Simulation summary

SrTa2Si2C (P4/mmm); LAK; electronic DOS in a window of about ±0.2 eV centered on the Fermi energy 0.324 states/eV per atom
CsAg2BiCl6 (R3); r²SCAN+rVV10; effective mass of electrons in the (001) plane 0.92 m₀; effective electron mass in the c direction 3.4 m₀
Ba2SrTeO6 (C2/m), (11-1) surface, O termination above SrTeO2, from the bulk band edges; r2SCAN meta-GGA; surface electron affinity χ 0.98 eV
CaVCl4 (C2/m); r²SCAN+U+rVV10; formation energy -2.14 eV per atom
Fe(110) on Ta3N5(011) (pseudobrookite structure); r²SCAN+rVV10; equilibrium interface separation d_eq 0.45 Å
YNbIr2Sb2 (Pmn21); r2SCAN meta-GGA; averaged LO-phonon energy E_LO 24 meV
vanadium(IV) oxide (F-43m); r²SCAN+U; average volume per atom 23.0 Å3/atom; vs experiment: VO2 (P21/c): volume = 9.84 Å³/atom (diffraction)
wurtzite beryllium monosulfide (P63mc), at 600 K; r2SCAN meta-GGA; heat-carrier mean free path (median) 53 nm; median group velocity v_g of the heat carriers 4.8 km/s; median lifetime of heat-carrying phonons 9.0 ps
HfC2O5 (P1); r²SCAN+rVV10; D_calc 4.71 g/cm³; ΔE vs. competing phases 100 meV atom⁻¹; E_coh 6.67 eV per atom
Pd4Pt2Sn (C2/m), 119Sn Mössbauer resonance; r2SCAN meta-GGA; isomer shift (IS) at the Sn site relative to CaSnO3 or SnO2 1.36 mm/s; Sn quadrupole splitting 0.17 mm/s; principal EFG component V_zz at the Sn site -1.98 ×10²¹ V/m²; η of the EFG at Sn 0.30
Cs6OSe2 (P-3m1), at 0.5 GPa; r2SCAN meta-GGA; CBM effective mass 0.40 m₀
FeCo6Ge3 (P21/m); r2SCAN meta-GGA; Fe 3d PDOS per atom integrated over occupied states 6.6; centroid of the occupied Fe 3d PDOS (E_F = 0) -3.68 eV; Co 3d PDOS per atom integrated over occupied states 7.9; centroid of the occupied Co 3d PDOS (E_F = 0) -2.64 eV; Ge 4s PDOS per atom integrated over occupied states 1.4; centroid of the occupied Ge 4s PDOS (E_F = 0) -9.99 eV